{"formula": "TiCo2Zn", "sg": "Fm-3m", "xc": "r2SCAN", "volume per atom [Å3/atom]": 12.2}
{"formula": "Fe3Ge2", "sg": "R-3m", "expt.": "Fe1.5Ge (alloy, Ni2In type, P63/mmc): saturation moment per atom = 0.84 μB", "xc": "r2SCAN", "maximum local moment m_max [μ_B]": 2.46, "volume magnetization μ_0M [T]": 0.00, "magnitude of the spin polarization at the Fermi level [%]": 0.00, "energy change from FM to the most stable non-FM ordering [meV per magnetic atom]": -7}
{"formula": "4H-SiC", "sg": "P63mc", "case": "Al on Si's site next to interstitial F", "xc": "HSE06", "remark": "shallow levels aren't counted", "highest thermodynamically stable charge state [e]": 0, "lowest stable charge state [e]": -2}
{"formula": "Cu2CaGeTe4", "sg": "I-42m", "case": "under biaxial strain of -2.4% in the (100) plane, other dimensions fixed", "xc": "r2SCAN", "E(ε) − E(0) [meV atom⁻¹]": 10.51, "mean in-plane stress σ_∥ (positive = tensile) [GPa]": -2.420}
{"formula": "CuFeCrTe4", "sg": "P4122", "xc": "r2SCAN", "V_zz(Cr) [×10²¹ V/m²]": -0.59, "asymmetry parameter η of the Cr EFG tensor": 0.05, "Cr quadrupolar coupling constant C_Q (absolute value) [MHz]": 2.13, "highest Cr NQR frequency [MHz]": 1.07}
{"formula": "silver gallium selenide (AgGaSe2)", "sg": "Ama2", "xc": "OFR2", "DOS within ~0.4 eV of E_F [states/eV per atom]": 0.171}
{"formula": "C10H12Br2O2", "sg": "P-1", "xc": "r2SCAN+rVV10", "enthalpy of formation [eV/atom]": -0.19}
{"formula": "WNi4Rh", "sg": "C2/m", "xc": "r2SCAN", "W–Ni nearest-neighbor distance [Å]": 2.53, "Ni–Rh nearest-neighbor distance [Å]": 2.54}
{"formula": "CaTiO(PO4)", "sg": "C2/c", "xc": "r2SCAN+U shifted to the HSE06 gap", "n(0)": 1.80, "optical dielectric constant": 3.24, "refractive index at a wavelength of 589 nm": 1.83, "Δn (long-wavelength limit)": 0.162, "Δn(589 nm)": 0.181, "Abbe number": 41}
{"formula": "Mg2Ge3O8", "sg": "C2/m", "case": "substitutional Al on the Mg site", "xc": "r2SCAN with HSE06 band edges", "remark": "further charges may be stable", "number of unpaired electrons per defect of charge +1": 0.00, "number of unpaired electrons per defect of charge 0": 1}
{"formula": "CrGeO4", "sg": "I41md", "case": "(110) surface, 6.6 Å film", "xc": "PBEsol", "electron work function [eV]": 6.46}
{"formula": "Y2ScZn3", "sg": "P-3m1", "xc": "r2SCAN", "net magnetic moment μ [Bohr magnetons per atom]": 0.00}
{"formula": "Mg2InN", "sg": "Cmcm", "xc": "r2SCAN", "remark": "elastically unstable", "44 component of the elastic stiffness tensor in Voigt notation [GPa]": 62.9, "55 component of the elastic stiffness tensor in Voigt notation [GPa]": 53.5, "66 component of the elastic stiffness tensor in Voigt notation [GPa]": -0.9}
{"formula": "tetranickel nitride (Ni4N)", "sg": "Pm-3m", "case": "under biaxial strain of +2.4% in the (001) plane, other dimensions fixed", "xc": "LDA", "DOS within ~0.2 eV of E_F [states/eV per atom]": 1.715, "spin polarization P close to the Fermi level [%]": -53.05, "maximum atom-resolved spin moment [μ_B]": 0.650}
{"formula": "Sr2Ca3Pt2", "sg": "C2/m", "xc": "r2SCAN", "Ca–Pt nearest-neighbor distance [Å]": 2.96, "Sr–Pt nearest-neighbor distance [Å]": 3.10}
{"formula": "orthorhombic ZnSiN2", "sg": "Pna21", "case": "N on Si's site", "xc": "HSE06", "(2-/3-) thermodynamic transition level above the valence band edge [eV]": 4.61, "(2-/3-) thermodynamic transition level below the conduction band edge [eV]": 0.23}
{"formula": "ScSb3S6", "sg": "P21/m", "xc": "r2SCAN+rVV10", "remark": "without LO-TO splitting", "maximum zone-center phonon frequency (no LO-TO splitting) [1/cm]": 369}
{"formula": "TaFe4Pt", "sg": "F-43m", "xc": "r2SCAN", "volume-normalised absorption cross-section of a small spherical particle in water over 400–700 nm [μm²/μm³]": 13, "volume-normalised absorption cross-section of a small spherical particle in water over 700–1350 nm [μm²/μm³]": 3.8}
{"formula": "La3Ir8Sn", "sg": "R3m", "xc": "r2SCAN", "DOS at E_F [per eV per atom]": 0.97}
{"formula": "antiperovskite Er3AlC", "case": "holes in the valence band", "xc": "HSE06", "(S²σ/τ)_max at T = 300 K [×10¹⁰ W/(m K² s)]": 4.8, "(S²σ/τ)_max at T = 600 K [×10¹⁰ W/(m K² s)]": 16, "(S²σ/τ)_max at T = 900 K [×10¹⁰ W/(m K² s)]": 24}
{"formula": "Mo4Ru3Al", "sg": "P4/mmm", "xc": "PET-OMAD-S (machine-learned potential)", "enthalpy of formation [eV/atom]": -0.01}
{"formula": "Pt (001)/α-silicon nitride-structured Si3N4 (0001)", "xc": "r2SCAN+rVV10 with HSE06 band edges", "E_c − E_F at the interface [eV]": 4.35}
{"formula": "C11H12CoN2O4", "sg": "P-1", "xc": "HSE06", "calculated band gap E_g [eV]": 4.48}
{"formula": "Ag2MgFeF7", "sg": "Imma", "xc": "r2SCAN+U", "4d-projected electron count per Ag site in the occupied bands": 10, "occupied Ag 4d band centre relative to the VBM [eV]": -0.91, "3d-projected electron count per Fe site in the occupied bands": 5.5, "occupied Fe 3d band centre relative to the VBM [eV]": -6.80, "2p-projected electron count per F site in the occupied bands": 5.7, "occupied F 2p band centre relative to the VBM [eV]": -4.04}
{"formula": "BaCa2CdBr8", "sg": "P2/m", "xc": "HSE06", "calculated minimum direct band gap [eV]": 4.37, "calculated E_g^SOC [eV]": 4.28}
{"formula": "Rh2CuZn3", "sg": "Cmmm", "case": "same cell size and shape as Rh2AgZn3", "xc": "PBEsol", "calculated band gap E_g [eV]": 0.00}
{"formula": "MnFeB3", "sg": "Cmcm", "xc": "PBEsol+DMFT at 600 K with a fixed double counting, paramagnetic", "energy gap from paramagnetic DMFT [eV]": 0.0, "maximum root-mean-square z component of the instantaneous local moment in DMFT [μ_B]": 2.31, "largest long-lived local moment along one axis in paramagnetic DMFT [μ_B]": 1.50}
{"formula": "MoFe2ScN", "sg": "P4/mmm", "xc": "r2SCAN", "remark": "not the ground state", "min. optical phonon freq. at Γ (imag. as negative) [1/cm]": 158.2}
{"formula": "TiMo2Ga2", "sg": "P4/mbm", "xc": "r2SCAN", "average interband contribution to Im(ε) in the 800–2500 nm range": 29}
{"formula": "scheelite-type yttrium orthovanadate", "sg": "I41/a", "case": "-3% strain applied along the [001] axis", "expt.": "unstrained YVO4 (I41/amd): band gap = 3.78 eV (optical absorption)", "xc": "PBEsol", "calculated minimum direct band gap [eV]": 2.700}
{"formula": "lithium perchlorate (LiClO4)", "sg": "Pnma", "case": "(110)-oriented surface", "xc": "r2SCAN", "surface formation energy [J m-2]": 0.19}
{"formula": "β-GaSe", "sg": "P63/mmc", "case": "Se vacancy", "xc": "r2SCAN+rVV10 with HSE06 band edges", "ZPL position for hole capture by a center of charge -1 [eV]": 1.08, "structural relaxation energy after a defect of charge -1 captures a hole [eV]": 0.38, "avg. phonon energy (h⁺ capture at q = -1) [meV]": 17, "lower limit of the Huang-Rhys parameter for hole capture at q = -1": 22.8, "classical barrier for nonradiative hole capture in charge state -1 [eV]": 0.32, "peak emission energy E_em for hole capture at charge -1 (if radiative) [eV]": 0.70}